Simulation summary

Compound, Space group, Case, Method, Absolute entropy at 298.15 K [J/(mol K)], expt.
Al2SbP, P3m1, -, PET-OMAD-S (machine-learned potential), 112.20, -
WMo2, "I4/mmm, no. 139", -, PET-OMAD-S (machine-learned potential), 91.23, -
delta′-NbN, P63/mmc, -, DFT-PBEsol, 30.76, NbN (phase not stated): standard entropy 8.25 cal/(mol K) (298 K)
Ti, P6/mmm, -, PET-OMAD-S (machine-learned potential), 30.16, Ti (II): standard entropy 30.6 J/(mol K) (298 K)
AlB2-type NbB2, P6/mmm, at 4 GPa, PET-OMAD-S (machine-learned potential), 39.81, "NbB2 (P6/mmm) at ambient pressure: standard entropy 38.1 J/(mol K) (298.15 K, low-temperature heat capacity)"
InBNP, "P3m1, no. 156", -, DFT-PBEsol, 68.84, -
Ga3Ni2, "P-3m1, no. 164", -, DFT-PBEsol, 160.25, -
cadmoselite (cadmium selenide) (CdSe), -, -, PET-OMAD-S (machine-learned potential), 87.00, standard entropy 80.3 J/(mol K) (298 K)
AlB2-type scandium diboride (ScB2), "P6/mmm, no. 191", pressurized to 5 GPa, PET-OMAD-S (machine-learned potential), 33.42, -
CdZnS2, P3m1, -, PET-OMAD-S (machine-learned potential), 133.16, -
Y2ScAlN4, R-3m, -, PET-OMAD-S (machine-learned potential), 146.00, -
A-type yttria (Y2O3), "P-3m1, no. 164", -, PET-OMAD-S (machine-learned potential), 106.20, "Y2O3 (cubic, Ia-3): standard entropy 99 J/(mol K) (298 K)"
KYO2, "R-3m, no. 166", -, PET-OMAD-S (machine-learned potential), 97.04, -
K3As (potassium arsenide), "P6_3/mmc, no. 194", -, PET-OMAD-S (machine-learned potential), 196.36, -
γ''-NbNi3, "I4/mmm, no. 139", -, PET-OMAD-S (machine-learned potential), 114.20, -
delafossite CuInO2, R-3m, -, DFT-PBE, 99.36, -
SiGe, "P3m1, no. 156", -, PET-OMAD-S (machine-learned potential), 52.54, -
AlB2-type titanium diboride (TiB2), "P6/mmm, no. 191", -, DFT-PBEsol, 27.294, standard entropy 28.5 J/(mol K) (298.15 K)
wurtzite BP, P63mc, at 4 GPa, PET-OMAD-S (machine-learned potential), 21.16, "BP (cubic, F-43m) at ambient pressure: standard entropy 6.4 cal/(mol K) (298 K)"
w-boron nitride (BN), -, -, PET-OMAD-S (machine-learned potential), 7.326, BN (phase not stated): standard entropy 14.81 J/(mol K) (298.15 K)
RuNi, R-3m, -, DFT-PBEsol, 61.44, -
ScAu2, "I4/mmm, no. 139", -, DFT-PBEsol, 121.41, -
cooperite (platinum(II) sulfide) (PtS), -, pressurized to 5 GPa, PET-OMAD-S (machine-learned potential), 58.24, "PtS (cooperite, P42/mmc) at ambient pressure: standard entropy 13.16 cal/(mol K) (298.15 K)"
CdGeN2 (cadmium germanium nitride), "R3m, no. 160", -, DFT-PBEsol, 89.20, -